CdI2-type MnI2 / HSE06 / theoretical direct gap Eg^dir: 3.78 eV [experimental value: MnI2 (P-3m1): band gap = 4.4 eV (film, 1 layer, scanning tunnelling microscopy and spectroscopy)]
Ti2MoCo (space group P4/mmm) / HSEsol / electronic density of states near the Fermi level (within about 0.4 eV): 0.631 states/eV per atom / degree of spin polarisation around EF: -0.62 % / largest on-site spin moment: 1.508 μ_B
wurtsalt ZnZrN2 (space group P3m1), point defect Zr_Zn / DD-RSH-CAM (remark: further charges may be stable) / ε(2+/1+) − Ev: 2.80 eV / Ec − ε(2+/1+): 0.59 eV
ordered K0.5Na0.5AgSe (space group P-3m1) / r2SCAN+rVV10 / absolute value of the nuclear quadrupole coupling constant of sodium: 0.655 MHz / highest nuclear quadrupole resonance frequency of sodium: 0.327 MHz / main component Vzz of the EFG tensor at Ag: 14.2 ×10²¹ V/m² / (Vxx − Vyy)/Vzz at the Ag site: 0.00 / main component Vzz of the EFG tensor at Se: -14.9 ×10²¹ V/m² / (Vxx − Vyy)/Vzz at the Se site: 0.00
Ba2TeS (space group P4/mmm) / r2SCAN+rVV10 / energy above the convex hull: 93 meV atom⁻¹ / E_coh: 4.70 eV/atom / mass density: 4.71 g/cm³ / spin-orbit-corrected formation energy per atom: -2.185 eV/atom
BAl3N2As2 (space group Cm) / PBEsol / average volume per atom: 13.9 Å³/atom
NaLiS (space group P4/nmm) / r2SCAN / mean phonon frequency ⟨ω⟩ for Na atoms: 153 cm⁻¹ / mean phonon frequency ⟨ω⟩ for Li atoms: 369 cm⁻¹ / mean phonon frequency ⟨ω⟩ for S atoms: 199 cm⁻¹
Ra2LuMoO6 (space group I4/mmm) / r2SCAN / lattice parameter a: 5.944 angstrom / cell length c: 8.404 angstrom